Q: What does r2SCAN with HSE06 band edges give for a Ga-on-Ta antisite in SrGaTaO5 [C2/c]?
A: The (-/2-) charge transition level above the VBM is 1.82 eV and the (-/2-) charge transition level below the CBM is 3.41 eV.

Q: What does DFT-r2SCAN give for LaScB12 [P4/mmm]?
A: The E_f is -0.43 eV atom⁻¹.

Task: estimate the DFT-r2SCAN result for Ag3PtF7 [Cm].
Answer: effective mass of electrons 0.65 m_0

Q: What does DFT-r2SCAN give for FePt6Al [P4/mmm]?
A: The mean Bader atomic volume of iron is 9.5 Å3, the mean Bader atomic volume of platinum is 17.1 Å3 and the mean Bader atomic volume of aluminum is 5.1 Å3.

Q: What does DFT-r2SCAN give for Ni3AuZn2 [P4/mmm]?
A: The shear modulus μ is 48.7 GPa, the Young's modulus is 134 GPa, the Poisson's ratio (μ) is 0.37, the crystal density is 11.3 g/cm^3, the K is 176 GPa and the universal anisotropy is 8.7.

Task: estimate the DFT-r2SCAN result for Li4BiGaO6 [C2].
Answer: nearest-neighbour Ga–O distance 2.00 Å, nearest-neighbour Li–O distance 2.06 Å and nearest-neighbour Bi–O distance 2.09 Å

Task: estimate the r2SCAN+rVV10 result for BaSr2CaSb2O [I4mm] (temperature: 600 K).
Answer: median phonon MFP for thermal transport 12 nm, median vg of heat-carrying phonons 2.1 km/s and median lifetime of the phonons responsible for heat conduction 5.1 ps

Task: estimate the r2SCAN+rVV10 result for SrCoOS [P63mc].
Answer: shear modulus μ 35 GPa and Young's modulus 92 GPa

Q: What does DFT-r2SCAN give for Rh2S3 [Pbcn]?
A: The Rh-projected mean phonon frequency is 194 cm-1 and the S-projected mean phonon frequency is 329 cm-1.

Task: estimate the r2SCAN+D3(BJ) result for stibnite-type Bi2S3.
Answer: unit cell dimension a 11.35 Å, unit-cell parameter b 3.982 Å, lattice parameter c 11.07 Å, crystal density 6.825 g/cm^3, avg. NN distance rNN 2.654 Å and smallest first-neighbour distance of sulfur 2.607 Å
As measured, it has a = 11.345, b = 3.994, c = 11.193 Å (diffraction, on the paper's own axes) and a density of 6.78 g/cm³ (bismuthinite).

Q: What does DFT-HSE06 give for CsHoS2 [R-3m] (remark: 4f levels left out)?
A: The theoretical Eg is 3.00 eV.

Task: estimate the r2SCAN+rVV10 result for C15H13Br2MnN3 [P-1].
Answer: hole effective mass at 11° from the a* axis 46 m_0

Q: What does r2SCAN with HSE06 band edges give for H at an interstitial site in ordered In0.75Al0.25P [P-43m]?
A: The (+/-) charge transition level above the VBM is 1.29 eV and the (+/-) charge transition level below the CBM is 0.72 eV.

Q: What does DFT-r2SCAN give for BaCaMnS3 [Pnma]?
A: The average on-site plus induced spin moment μs per Mn is 4.89 μB.

Task: estimate the DFT-r2SCAN result for MoSi2-type Hf2Cu [I4/mmm].
Answer: E_f -0.15 eV atom⁻¹

Task: estimate the DFT-HSE06 result for Ga3Al2BN6 [P3m1].
Answer: lowest q = 0 optical phonon frequency ν_opt (minus sign if imaginary) 86.57 cm-1

Task: estimate the r2SCAN+rVV10 result for La4Sb2AsS [P2/m].
Answer: lightness in the CIE L*a*b* color space 63, CIELAB a* 0.00, b* (CIELAB color) -4 and C*ab 4

Q: What does DFT-r2SCAN give for the YIr/diamond(100) interface?
A: The interfacial energy is 3.06 J m-2.

Task: estimate the DFT-r2SCAN result for rock-salt LuS.
Answer: absorption cross section per unit volume of a small sphere in water from 400 to 700 nm 66 μm²/μm³ and absorption cross section per unit volume of a small sphere in water from 700 to 1350 nm 1.7 μm²/μm³

Task: estimate the DFT-HSE06 result for the Al vacancy in amorphous Al50N50 (remark: this method missed its lab check in oxides; a learned potential made the glass; only 2 of 6 sites gave a value).
Answer: standard deviation over sites of the vertical charge transition level above the VBM, charge -1 to -2 0.19 eV

Task: estimate the r2SCAN + spin-orbit coupling result for beta-AuSe (remark: The undoped crystal's own electrons and holes change the coefficient by 10 μV/K or more up to 10²⁰ per cm³ at 300 K, up to 10²⁰ at 600 K and up to 10²⁰ at 900 K, and the second set's often at heavier doping and lower temperature too. Those values, of which some even have their sign reversed, hang on the overlap, and on giving electrons and holes the same relaxation time. r2SCAN can close a real gap. HSE06 gives these bands a gap of 0.15 eV).
Answer: Seebeck coefficient α (undoped, direction of maximum σ, T = 300 K) -36 μV K⁻¹, Seebeck coefficient α (undoped, direction of maximum σ, T = 600 K) -41 μV K⁻¹, Seebeck coefficient α (undoped, direction of maximum σ, T = 900 K) -40 μV K⁻¹, Seebeck coefficient S of the undoped material at room temperature along the axis of second-highest conductivity -40 μV K⁻¹, Seebeck coefficient S of the undoped material at 600 K along the axis of second-highest conductivity -47 μV K⁻¹ and Seebeck coefficient S of the undoped material at 900 K along the axis of second-highest conductivity -47 μV K⁻¹

Q: What does TASK give for chalcopyrite CuGaSe2 [I-42d]?
A: The effective mass of electrons is 0.12 m_0.

Q: What does DFT-r2SCAN give for the (0001) facet of LiAsTeO6 [P-31c]?
A: The γ_surf is 0.26 J m-2.

Task: estimate the r2SCAN+U result for Mn4SiO7 [P63].
Answer: hole effective mass in the ab plane 8.0 m_0 and c-axis hole effective mass 5.0 m_0